Computed values

Compound; Symmetry; Case; Functional; Remark; Result; experiment
Sb17S27; P1; -; r2SCAN+rVV10; -; average volume per atom 24.7 Å^3/atom; -
monoclinic RbNaNpCl5; #15; -; r2SCAN+rVV10; -; "valence band effective density of states N_v at room temperature 4e+20 per cm³; E(VB) − E(VB−1) in the spin channel of the valence-band maximum 0.00 eV; ΔE to VB top of opposite spin 2.89 eV"; -
calcium ferrite-type MgAl2O4; -; N-for-O substitution, 4c site (0.3, 0.25, 0.83); r2SCAN with HSE06 band edges; -; "unpaired electron number in the q = +1 state 2; unpaired electron number in the q = 0 state 1; unpaired electron number in the q = -1 state 0.00"; -
ScCo3GeC; P6/mmm; -; r2SCAN meta-GGA; -; average volume per atom 11.5 Å^3/atom; -
rock-salt MgO; -; Br interstitial migration, singly negative; HSE06 hybrid DFT; -; migration barrier in all three dimensions 1.79 eV; -
rhombohedral MgHfF6; #148; -; r2SCAN meta-GGA; -; "bulk-to-shear modulus ratio 0.47; longitudinal sound velocity v_L 3.19 km s⁻¹; v_t 2.37 km s⁻¹; mean sound velocity v_m 2.55 km s⁻¹; T_D 308 K; minimum lattice thermal conductivity κ_min 0.72 W/(m K)"; -
trigonal AlBNSb; #156; -; r2SCAN meta-GGA; -; "a-axis length 3.411 Å; lattice parameter c 5.762 Å; crystallographic density D_x 4.964 g/cm3; mean distance to the closest neighbouring atom 1.858 Å; average distance d_avg from Sb to the 3 nearest atoms 2.224 Å"; -
AlB2-type CrB2; -; -; MS-PBEl; -; "average DOS within approximately ±0.2 eV of the Fermi level 0.405 states/eV per atom; average Fermi velocity 3.424 10⁵ m/s; spin polarisation of the electronic states near the Fermi level 60.98 %; largest atomic spin magnetic moment 2.024 μB"; ordered moment 0.5 μB (for Cr, in a cycloidal order, by neutron scattering, on a very thin sample)
NaLiTi2S4; P2/m; 1 + 1 superlattice; GGA-PBEsol; -; calculated VBM–CBM gap 0.00 eV; -
Ir(111) on Ca-terminated orthorhombic perovskite-structured CaSnO3(010); -; -; r2SCAN+rVV10; this method failed a lab check: a work of adhesion's change between two substrates; "ideal work of separation (W_sep) 1.19 J/m^2; work of adhesion (limited to the metal's work of cohesion) 1.19 J/m^2; equilibrium wetting angle θ_eq 126 °"; -
tetragonal ScNbSi2O8; #119; -; r2SCAN meta-GGA; -; "Sc root mean square displacement (1D RMSD) at 298 K 0.058 Å; Nb root mean square displacement (1D RMSD) at 298 K 0.049 Å; Si root mean square displacement (1D RMSD) at 298 K 0.053 Å; O root mean square displacement (1D RMSD) at 298 K 0.073 Å"; -
Pt12CuIn3; P4/mmm; -; r2SCAN meta-GGA; -; product of resistivity and electron mean free path along the least favourable axis 15.5 ×10⁻¹⁶ Ω m²; -
tetragonal NaPrO2; #141; F-for-O substitution, at the allowed chemical potentials that minimize its formation energy; r2SCAN with HSE06 band edges; further charges may be stable; "formation energy in the +1 charge state with the Fermi level at the valence band maximum -2.81 eV; formation energy in the -1 charge state with the Fermi level at the valence band maximum 6.83 eV"; -
monoclinic Ag2Cr3Hf4Si3O24; #5; -; r2SCAN meta-GGA; -; "crystallographic density D_x 4.64 g/cm3; energy above the convex hull of competing phases 59 meV per atom; cohesion energy 6.03 eV atom⁻¹"; -
orthorhombic NH4LiBeF4; #33; -; r2SCAN meta-GGA; -; max. polar LO freq. 3462 cm⁻¹; -
GaN/Al0.1875Ga0.8125N on GaN(0001); -; -; HSE06 + SOC; this method failed a lab check: barrier for holes; E_v(GaN) - E_v(Al0.1875Ga0.8125N) 0.148 eV; -
orthorhombic Ba4Pd2CuAuP4; #44; -; PET-OMat-S (machine-learned potential); -; "aggregate shear-wave velocity V_S 2.088 km s⁻¹; elastic-constant Debye temperature T_D 237.6 K"; -
triclinic In5GaN4As2; #1; P-for-As substitution (next to 1 Ga and 3 In), site fraction 1/4; HSE06 hybrid DFT; -; energy of substitution -0.33 eV; -
Ir2Ni; C2/m; -; PBEsol+DMFT; -; "maximum PM-phase persistent d-shell moment 0.188 μB; maximum short-time (τ = 0) d-shell moment 1.069 μB; effective mass enhancement 1.244"; -
rhombohedral Ni3Fe2Sb(PO4)6; #146; -; r2SCAN+U; -; N(E_F) including spin-orbit coupling 0.18 per eV per atom; -
Fe3Rh; Immm; -; r2SCAN meta-GGA; -; "reflectance trough wavelength 420 nm; dip reflectance 52 %"; -
hexagonal V3S4; #176; -; HSE06 hybrid DFT; -; "largest eigenvalue of the hole effective mass tensor 4.3 mₑ; m_h* (DOS) 5.9 mₑ; valence band effective density of states N_v at room temperature 3.6e+20 per cm³"; -
monoclinic TlNbOBr4; #5; -; r2SCAN+rVV10; -; "Tl root mean square displacement (1D RMSD) at 298 K 0.189 Å; Nb root mean square displacement (1D RMSD) at 298 K 0.109 Å; O root mean square displacement (1D RMSD) at 298 K 0.127 Å; Br root mean square displacement (1D RMSD) at 298 K 0.138 Å"; -
tetragonal Mn2CoZn; #123; -; r2SCAN meta-GGA; -; magnetic moment per atom 0.00 μB/atom; -